{"formula": "Ga4La2Pt5", "sg": "Fmmm, orthorhombic", "xc": "r2SCAN", "convex hull distance ΔE_hull [meV atom⁻¹]": 55, "cohesive energy Ec [eV atom⁻¹]": 5.31, "electronic density of states at the Fermi level N(EF) [per eV per atom]": 0.43, "unenhanced Sommerfeld coefficient γ [mJ/(mol K²)]": 11.1, "volumetric mass density [g/cc]": 11.94, "formation enthalpy with spin-orbit coupling [eV atom⁻¹]": -0.964}
{"formula": "Sc5InN6", "sg": "P-3m1", "xc": "r2SCAN", "frequency of the lowest Γ-point optical mode (negative values denote imaginary frequencies) [cm-1]": 92.85, "mean linear thermal expansivity at 300 K [×10⁻⁶ K⁻¹]": 8.118, "Grüneisen parameter at 300 K": 1.848, "Cp at 300 K [J/(mol K)]": 234.5, "entropy S at T = 298.15 K [J/(mol K)]": 211.2}
{"formula": "GaIn2Ni9", "sg": "P4/mmm, tetragonal", "xc": "r2SCAN", "convex hull distance ΔE_hull [meV atom⁻¹]": 51, "cohesive energy Ec [eV atom⁻¹]": 4.24, "electronic density of states at the Fermi level N(EF) [per eV per atom]": 0.63, "unenhanced Sommerfeld coefficient γ [mJ/(mol K²)]": 17.9, "volumetric mass density [g/cc]": 9.44}
{"formula": "MgNi2Ta", "sg": "P4/mmm, tetragonal", "xc": "PBEsol+DMFT", "Sommerfeld constant [mJ/(mol K²)]": 4.916}
{"formula": "CuNi4Y", "sg": "F-43m, cubic", "xc": "PBEsol+DMFT", "Sommerfeld constant [mJ/(mol K²)]": 34.458}
{"formula": "ordered Hf0.5Ti0.5Ir", "sg": "P4/mmm, tetragonal", "case": "1:1 superlattice", "xc": "PBEsol+DMFT", "Sommerfeld constant [mJ/(mol K²)]": 5.188}
{"formula": "N2OTi2", "sg": "I4/mmm, tetragonal", "xc": "PET-OMAD-S (machine-learned potential)", "frequency of the lowest Γ-point optical mode (negative values denote imaginary frequencies) [cm-1]": 192.7, "mean linear thermal expansivity at 300 K [×10⁻⁶ K⁻¹]": 1.053, "Grüneisen parameter at 300 K": 0.256, "Cp at 300 K [J/(mol K)]": 89.15, "entropy S at T = 298.15 K [J/(mol K)]": 81.25}
{"formula": "Al2CuNb", "sg": "P4/mmm, tetragonal", "xc": "PET-OMAD-S (machine-learned potential)", "entropy S at T = 298.15 K [J/(mol K)]": 108.36}
{"formula": "CaNNiP", "sg": "P4/nmm, tetragonal", "xc": "PBEsol+DMFT", "Sommerfeld constant [mJ/(mol K²)]": 2.952}
{"formula": "α-O7V2Zn2", "sg": "C2/c, monoclinic", "xc": "r2SCAN", "mean atomic volume Vat (T = 300 K) [Å^3/atom]": 13.24, "mass density at 300 K [g/cc]": 3.93, "static bulk modulus [GPa]": 52, "B(0 K) [GPa]": 52, "B(300 K) [GPa]": 52, "isobaric heat capacity at 300 K [J/(mol K)]": 205, "experimental value": "bulk modulus 58 GPa (powder, synchrotron XRD under pressure); O7V2Zn2 (C2/m): volume 12.71 Å³/atom (diffraction)"}
{"formula": "Hf2N4Ti3", "sg": "P-3m1, trigonal", "xc": "PBEsol+DMFT", "Sommerfeld constant [mJ/(mol K²)]": 10.998}
{"formula": "Al2In3La3", "sg": "Cmcm, orthorhombic", "xc": "r2SCAN", "convex hull distance ΔE_hull [meV atom⁻¹]": 26, "cohesive energy Ec [eV atom⁻¹]": 3.87, "electronic density of states at the Fermi level N(EF) [per eV per atom]": 0.33, "unenhanced Sommerfeld coefficient γ [mJ/(mol K²)]": 6.16, "volumetric mass density [g/cc]": 6.09}